DFT results

Q: What does r2SCAN+D3(BJ) give for GaAlO3 (space group No. 160) (-0.5% (0001) biaxial strain)?
A: The electron effective mass is 0.34 m_e.

Q: What does r2SCAN+rVV10 give for BaPbBr2F2 (space group No. 99)?
A: The binding energy of the indirect exciton with the ions' screening is 0.0868 eV, the binding energy of the lowest exciton with the ions' screening is 0.0868 eV, the radius of the lowest exciton with the ions' screening is 7.0 Å, the share by which the ions weaken the lowest exciton's binding is 70 % and the phonon energy under which nine tenths of the ions' screening lies is 39 meV.

Q: What does DFT-r2SCAN give for SrInAl (space group No. 62)?
A: The density is 4.64 g/cm³, the energy above competing phases is 18 meV/atom, the cohesive energy is 3.04 eV/atom and the states at Fermi level is 0.21 per eV per atom.

Q: What does r2SCAN+rVV10 give for Si5As3H (space group No. 12) (gap: G0W0, wavelength: 589, thickness: 500)?
A: The computed Kane energy of the transition across the least direct gap is 0.21 eV.

Q: What does DFT-r2SCAN give for Cs3BAs2 (space group C2/c)?
A: The electronic permittivity by r2SCAN is 4.47.

Q: What does DFT-r2SCAN give for Li10SrGe6O18 (space group No. 1)?
A: The formation energy is -2.11 eV/atom.

Q: What does DFT-PBEsol give for Co2NiPt (space group No. 139)?
A: The density of states within about 0.2 eV of the Fermi level is 1.112 states/eV per atom, the mean Fermi velocity is 3.047 10⁵ m/s, the spin polarisation near the Fermi level is -68.29 % and the largest spin moment on one atom is 1.732 μB.

Task: estimate the DFT-PBEsol result for niobium (Nb) (space group No. 229).
Answer: bulk modulus 181 GPa
As measured, Nb (Im-3m) has a bulk modulus of 169 GPa (bcc).